Simulation summary

Crystal  Symmetry  System  Theory  Remark  Result  lab value
CrMn2Pd9  P4/mmm  -  r2SCAN  -  Cr-site Vzz 0.50 ×10²¹ V/m²; EFG asymmetry parameter η at the Cr site 0.00; magnitude of the Cr quadrupole coupling constant 1.80 MHz; highest pure quadrupole resonance frequency of chromium 0.900 MHz; Mn-site Vzz -0.06 ×10²¹ V/m²; EFG asymmetry parameter η at the Mn site 0.00  -
TlCuAsO₄  No. 15  -  r²SCAN shifted to the HSE06 gap  -  refractive index at 589 nm for light polarized at 29° to a 1.87; index of refraction at 589 nm for light polarized 32° from the c-axis 2.02; nb(589 nm) 2.04  -
ScNbGe  No. 139  -  r2SCAN  -  mean Bader basin volume V_Bader of Sc 12.1 Å^3; mean Bader basin volume V_Bader of Nb 17.5 Å^3; mean Bader basin volume V_Bader of Ge 27.0 Å^3  -
BaCa₂Bi₂  No. 164  positive charge carriers (holes)  HSE06 with spin–orbit coupling  -  maximum PF/τ at 300 K 7.4 ×10¹⁰ W/(m K² s); maximum PF/τ at 600 K 21 ×10¹⁰ W/(m K² s); maximum PF/τ at 900 K 31 ×10¹⁰ W/(m K² s)  -
Sr₃Zn₂P₄  No. 12  -  r2SCAN  -  rms vibrational amplitude of Sr in the a direction at 298 K 0.097 angstrom; root mean square displacement (RMSD) of Sr along the crystallographic b axis at 298 K 0.094 angstrom; root-mean-square displacement of strontium along the c axis at 298 K 0.099 angstrom; rms vibrational amplitude of Zn in the a direction at 298 K 0.098 angstrom; root mean square displacement (RMSD) of Zn along the crystallographic b axis at 298 K 0.098 angstrom; root-mean-square displacement of zinc along the c axis at 298 K 0.099 angstrom  -
beta-Ga2O3  C2/m  Ge on Ga's site next to a vacancy of Ga  HSE06  v_Ga can rearrange into a lower defect  pairing energy (Ge_Ga⁺ + V_Ga⁻ → (Ge_Ga–V_Ga)⁰, positive = bound) 0.74 eV; pairing energy (Ge_Ga⁺ + V_Ga³⁻ → (Ge_Ga–V_Ga)²⁻, positive = bound) 1.77 eV  -
K₃RuO₄F  No. 140  -  r2SCAN  -  magnetization M 0.00 μ_B/atom  -
ordered Ga₀.₂₅Al₀.₇₅N  No. 6  -  r2SCAN  -  Ga-site Vzz 1.29 ×10²¹ V/m²; EFG asymmetry parameter η at the Ga site 0.27; magnitude of the Ga quadrupole coupling constant 5.34 MHz; highest pure quadrupole resonance frequency of gallium 2.70 MHz  -
InGa₂As₃ (010) surface  No. 9  InGaAs-terminated, with As beneath  r²SCAN+rVV10  -  shift of the outer In atoms toward the vacuum, relative to the slab midplane -0.42 angstrom; shift of the outer Ga atoms toward the vacuum, relative to the slab midplane -0.49 angstrom; shift of the outer As atoms toward the vacuum, relative to the slab midplane 0.22 angstrom  -
Ti4Pd2N  Fd-3m  -  r2SCAN  -  V/N 14.1 Å³ per atom  -
Nb₂Co₂Al  No. 127  -  r2SCAN  -  K0 178 GPa  -
Ga₄AlAs₃Sb₂  No. 160  ε_biax = +2.4% in the (101̄0) plane  PBEsol  -  computed Eg 0.00 eV  -
CoAl/GaN(101̄0) Schottky contact  -  -  r²SCAN with HSE06 band edges  this method failed its lab check  φBn 1.06 eV; φBp 2.09 eV  -
La₄Ag₂O  No. 139  -  r2SCAN  -  elastic constant C11 93.2 GPa; elastic constant C12 38.8 GPa; elastic constant C13 50.4 GPa; elastic constant C33 89.6 GPa; elastic constant C44 13.4 GPa; elastic constant C66 28.5 GPa  -
Ag2Au8Sn  C2/m  -  r2SCAN  -  ωp 6.23 eV; root-mean-square Fermi velocity 9.99 ×10⁵ m/s; figure of merit ρ0λ 13.4 ×10⁻¹⁶ Ω m²; plasma frequency along the direction where it is lowest 5.70 eV; maximum plasma energy ħω_p 6.61 eV; figure of merit ρλ along the optimal transport axis 11.9 ×10⁻¹⁶ Ω m²  -
Ni₂AgCuIn₈  No. 89  -  optPBE-vdW  -  mean density of states in a window of roughly ±0.4 eV centred on EF 0.467 states/eV per atom  -
NiPtGe  No. 129  -  r2SCAN  -  elastic constant C11 258 GPa; elastic constant C12 169 GPa; elastic constant C13 162 GPa; elastic constant C33 345 GPa; elastic constant C44 26.9 GPa; elastic constant C66 67.2 GPa  -
Ti2Ga  P63/mmc  -  PBE+D3  -  V/N 15.5 Å³ per atom  volume 16.15 Å³/atom (diffraction)
LaCuTe2  P21/c  -  r²SCAN+rVV10 shifted to the HSE06 gap  -  static refractive index n(0) 3.38; high-frequency dielectric constant ε∞ 11.4; refractive index at 589 nm 3.75; optical birefringence (λ → ∞) 0.065; birefringence at a wavelength of 589 nm 0.760; energy at which direct absorption first reaches 1 per micrometre 1.20 eV  -
Cs₂P₃(100) [Fmmm]/InP(110) [F4̄3m]  -  -  r²SCAN+rVV10  -  ideal work of separation (W_sep) 0.363 J/m^2; closest atomic contact across the interface 2.61 angstrom; interfacial dipole shift -1.69 eV  -
ordered Hf₀.₅Ti₀.₅O₂  No. 88  -  r2SCAN  -  E_hull 19 meV/atom; atomisation energy per atom 7.28 eV/atom; density 7.57 g/cm^3; DFT+SOC formation energy -3.542 eV/atom  HfTiO4 (Pbcn): density 7.21 g/cm³; HfTiO4 (orthorhombic alpha-PbO2 type, disordered, Pbcn): formation enthalpy -2034 kJ/mol (powder, 298 K, oxide-melt solution calorimetry with tabulated oxide enthalpies)
Y₃AsTe₂  No. 164  ε_biax = +0.75% in the (0001) plane  HISS+SOC  -  V/N 27.6 Å³ per atom  -
Ac₂IF₅  No. 71  -  HSE06  -  computed minimum direct energy gap 5.78 eV; computed E_gap with SO coupling 5.56 eV; computed lowest direct bandgap including spin-orbit interaction 5.56 eV  -
germanium selenide (GeSe)  No. 166  electron carriers  HSE06 with spin–orbit coupling  -  maximum PF/τ at 300 K 15 ×10¹⁰ W/(m K² s); maximum PF/τ at 600 K 39 ×10¹⁰ W/(m K² s); maximum PF/τ at 900 K 79 ×10¹⁰ W/(m K² s)  -
Ni₈Al₂As  No. 71  -  r2SCAN  -  bare conduction-electron plasma energy Ep 3.77 eV; minimum unscreened plasma energy over polarizations 3.05 eV; first (lowest) plasmon energy 17.23 eV; negative of the ratio of the real to the imaginary part of the permittivity at 633 nm 0.38; total solar absorptance of an opaque surface 38 %; luminous transmittance of a 10 nm thick film 30 %  -
CaScCu₂Ge₂  No. 164  -  r2SCAN  -  unit-cell edge length a 4.213 angstrom; unit cell dimension c 7.101 angstrom; density 5.437 g/cm^3; mean nearest-neighbor separation 2.618 angstrom  -
ordered BaBr₀.₅Cl₁.₅  No. 115  -  r²SCAN+rVV10  -  Ba-site Vzz -0.77 ×10²¹ V/m²; EFG asymmetry parameter η at the Ba site 0.96; magnitude of the Ba quadrupole coupling constant 4.38 MHz; highest pure quadrupole resonance frequency of barium 2.50 MHz; Br-site Vzz 0.80 ×10²¹ V/m²; EFG asymmetry parameter η at the Br site 0.00  -
KLaO₂(101̄4) [R3̄m]/HfZrO₄(001) [P2₁] [ferroelectric hafnia (100)] junction  -  -  r²SCAN+rVV10 with HSE06 band edges  -  VBM of the film relative to the substrate 1.11 eV; CBM of the film relative to the substrate 0.52 eV  -
Sc₂PtIn  No. 123  -  r2SCAN  -  ωp 4.64 eV; root-mean-square Fermi velocity 4.75 ×10⁵ m/s; figure of merit ρ0λ 12.4 ×10⁻¹⁶ Ω m²; plasma frequency along the direction where it is lowest 4.35 eV; maximum plasma energy ħω_p 4.79 eV; figure of merit ρλ along the optimal transport axis 12.1 ×10⁻¹⁶ Ω m²  -
LaNiSn  No. 194  -  PET-OMat-S (machine-learned potential)  -  lowest zone-centre optic mode frequency (negative when imaginary) -31.01 cm^-1  -
Ag₄CuIn₃  No. 156  +1.6% biaxial strain parallel to (112̄0), zero out-of-plane strain  PBEsol  -  mean density of states in a window of roughly ±0.2 eV centred on EF 0.283 states/eV per atom; ΔE vs. the undeformed cell 5.358 meV/atom; average of the two in-plane principal stresses (tension taken as positive) 2.931 GPa  -
ordered Cd₀.₂Zn₀.₈O (100) surface  No. 119  CdZn₄O₅-terminated, with CdZn₄O₅ beneath, from the bulk band edges  r2SCAN  -  VBM depth below vacuum 5.96 eV  -